With r2SCAN, we obtain for NiPdPt₂ (No. 166) a volume magnetization μ0M of 0.39 T and a spin polarization P at the Fermi energy of -25 %.
Calculations on copper indium selenide (No. 156) with r²SCAN+rVV10 yield an average net Bader charge per Cu atom of 0.41 e, an average net Bader charge per In atom of 1.06 e and an average net Bader charge per Se atom of -0.73 e.
Calculations on N_O in Ba₆Sc₂Al₄O₁₅ (No. 13) (2e (0, 0.72, 0.25)) with DD-RSH-CAM yield an ε(+2/+3) − Ev of 2.13 eV, an Ec − ε(+2/+3) of 4.78 eV, an acceptor ionization energy (−1/0) of 3.51 eV and an Ec − ε(−1/0) of 3.40 eV.
Calculations on RbFeCrF₆ (No. 5) with r²SCAN+U yield a Fe atomic magnetic moment μ(Fe) of 3.50 Bohr magnetons and a Cr atomic magnetic moment μ(Cr) of 2.41 Bohr magnetons.
With r2SCAN, we obtain for YTi₂Ir₃ (No. 123) a real part ε1 of the complex permittivity for 633 nm light of 6.7 and an imaginary part of the dielectric function at 633 nm of 32.
Calculations on BaVS3 (Cmc21) with HSE06 yield a maximum atom-resolved spin moment of 1.072 Bohr magnetons.
With r²SCAN with HSE06 band edges, we obtain for Va_Be in BeCN₂ (No. 122) an ε(−2/−1) − Ev of 2.39 eV and an Ec − ε(−2/−1) of 3.41 eV.
With HSE06, we obtain for Ir_Si in Si–N–O glass (40 at.% Si, 40 at.% N and 20 at.% O) (remark: this method missed its lab check in oxides; a learned potential made the glass; often inside a band) a 1σ site-to-site variation in the vertical trap level above EV, charge state change 0 to +1 of 0.39 eV.
Calculations on SnSi₃ (No. 1) with r2SCAN yield a crystal density of 3.51 g cm⁻³, a formation energy ΔEcp relative to the most competing phases of 47 meV/atom and a cohesive energy Ec of 4.27 eV atom⁻¹.
With r2SCAN, we obtain for Rb₃CmSb₂O₆ (No. 164) a total moment μ_tot of 0.00 μB per formula unit.
Calculations on Rb₅ErHfMo₆O₂₄ (No. 167) with r2SCAN yield an energy separation between the two highest valence bands of 0.00 eV.
Calculations on Y₂Pt₃Si (No. 8) with r2SCAN yield a V/N of 19.2 Å³ per atom.
Calculations on NbRuGa (No. 189) with r2SCAN yield a 4d-projected electron count per Nb site in the occupied bands of 4.1, a centre of gravity of the occupied Nb 4d states with respect to the Fermi energy of -2.59 eV, a 4d-projected electron count per Ru site in the occupied bands of 7.3, a centre of gravity of the occupied Ru 4d states with respect to the Fermi energy of -2.65 eV, a 4s-projected electron count per Ga site in the occupied bands of 1.0 and a centre of gravity of the occupied Ga 4s states with respect to the Fermi energy of -7.24 eV.
Calculations on PtSnSe₄ (No. 10) with r²SCAN+SOC (remark: The undoped crystal's own electrons and holes change the coefficient by 10 μV/K or more up to 10¹⁸ per cm³ at 600 K and up to 10¹⁹ at 900 K, and the second set's often at heavier doping and lower temperature too. Those values hang on the gap, and on giving electrons and holes the same relaxation time. r2SCAN usually makes a gap too narrow. HSE06 gives these bands a gap of 0.86 eV) yield an undoped electrical conductivity over relaxation time along the best-conducting direction at 300 K of 0.00026 ×10¹⁸ per Ω m s, an undoped electrical conductivity over relaxation time along the best-conducting direction at 600 K of 0.12 ×10¹⁸ per Ω m s, an undoped electrical conductivity over relaxation time along the best-conducting direction at 900 K of 1.1 ×10¹⁸ per Ω m s, a σ/τ (no doping, second principal direction, T = 300 K) of 9e-05 ×10¹⁸ per Ω m s, a σ/τ (no doping, second principal direction, T = 600 K) of 0.043 ×10¹⁸ per Ω m s and a σ/τ (no doping, second principal direction, T = 900 K) of 0.41 ×10¹⁸ per Ω m s.
With r²SCAN+U, we obtain for Sr4CoTaO8 (Cmmm) (at 300 K) a κL along a of 7.1 W/m-K, a κ_lat (b axis) of 5.5 W/m-K and a c-axis lattice thermal conductivity of 7.1 W/m-K.
With r²SCAN with HSE06 band edges, we obtain for C_As in CuAu-ordered Ga₂AsP (No. 115) an acceptor ionization energy (−1/0) of 0.03 eV and an Ec − ε(−1/0) of 1.86 eV.
Experiment gives GeS0.25Se0.75 (alloy, Pnma) a band gap of 1.27 eV (nanostructure, diffuse reflectance). Calculations on Ge4Se3S (P-1) with GW (G0W0 from r²SCAN) yield a computed direct gap Eg^dir of 1.61 eV, a renormalisation factor Z at the valence-band maximum of 0.76, a quasiparticle weight at the conduction band minimum of 0.78, a computed Eg^SOC of 1.60 eV and a computed smallest same-k valence-to-conduction gap with SOC of 1.60 eV.
Calculations on Hf₂Ni₇ (No. 12) with r2SCAN yield a bulk modulus of 207 GPa.
Calculations on monocalcium gallate (No. 40) with r2SCAN yield a minimum gallium–oxygen bond distance d_min of 1.82 Å and a minimum calcium–oxygen bond distance d_min of 2.28 Å.
With HSE06, we obtain for Li₂Ba₃V₂O₇Cl₄ (No. 12) a computed direct gap Eg^dir of 4.59 eV and a computed Eg^SOC of 4.54 eV.
With r2SCAN, we obtain for Sr₂Au₃AlPb₄ (No. 115) an average DOS within approximately ±0.2 eV of the Fermi level of 0.363 states/eV per atom.
With r2SCAN, we obtain for Sc₂SSe₂ (No. 71) (at 2 gigapascals) a longest Sc–X distance (X = first-shell neighbor) of 2.686 Å and a ΔV/V of -3.428 %.
With r²SCAN+rVV10, we obtain for aluminum silicon oxynitride glass (Si/(Al+Si) = 0.45, N/(N+O) = 0.29) (remark: a learned potential made the glass) an average Z*(Al) of 2.74 e, an average Z*(N) of -2.16 e, an average Z*(O) of -1.86 e and an average Z*(Si) of 3.15 e.
With DD-RSH-CAM, we obtain for Hᵢ in CuBS₂ (No. 122) an ε(−1/+1) − Ev of 1.38 eV and an Ec − ε(−1/+1) of 1.74 eV.
Calculations on Ca₂VPt₇P₃ (No. 119) with r2SCAN yield a minimum platinum–phosphorus bond distance d_min of 2.28 Å, a distance between nearest platinum atoms of 2.79 Å, a minimum vanadium–platinum bond distance d_min of 2.79 Å and a minimum calcium–phosphorus bond distance d_min of 3.02 Å.
With r²SCAN+rVV10, we obtain for Y₂Zn₂Se₅ (No. 12) an E_form of -1.53 eV atom⁻¹.
Calculations on Sn₂S₃Se (No. 31) with HSE06+D3(BJ) yield an E_form of -0.57 eV atom⁻¹.
Calculations on Sr₃Pt₂Ge₂ (No. 71) with r2SCAN yield a Sr 4d PDOS at EF (states/eV/Sr atom) of 0.59, a Pt 5d PDOS at EF (states/eV/Pt atom) of 0.23, a Ge 4s PDOS at EF (states/eV/Ge atom) of 0.026 and a Ge 4p PDOS at EF (states/eV/Ge atom) of 0.77.
Calculations on sarcopside-type cobaltous phosphate (No. 14) (for T = 600 K) with r²SCAN+U yield a cubic-to-harmonic force ratio in percent at classical thermal displacements of 19, a percentage of the inverse lifetime of heat-carrying phonons due to four-phonon collisions of 14 and a tunnelling contribution as a percentage of thermal conductivity of 25.
Calculations on BaAg2BiF8 (Pmn21) with r2SCAN yield a 4d-projected electron count per Ag site in the occupied bands of 9.6, a centre of gravity of the occupied Ag 4d states with respect to the Fermi energy of -2.07 eV, a 5p-projected electron count per Ba site in the occupied bands of 5.9, a centre of gravity of the occupied Ba 5p states with respect to the Fermi energy of -10.54 eV, a 6s-projected electron count per Bi site in the occupied bands of 1.9 and a centre of gravity of the occupied Bi 6s states with respect to the Fermi energy of -8.40 eV.
Calculations on N_Al in CuAu-ordered GaAlN₂ with HSE06 yield an ε(+1/+2) − Ev of 1.16 eV, an Ec − ε(+1/+2) of 3.01 eV, an ε(0/+1) − Ev of 2.21 eV, a donor ionization energy (0/+1) of 1.96 eV, an acceptor ionization energy (−1/0) of 2.62 eV and an Ec − ε(−1/0) of 1.55 eV.
Calculations on N2TeS2 (C2/m) with r²SCAN+rVV10 shifted to the HSE06 gap yield a refractive index along c* at a wavelength of 589 nm of 2.90, a refractive index along the b axis at 589 nm of 4.20 and a na(589 nm) of 4.20.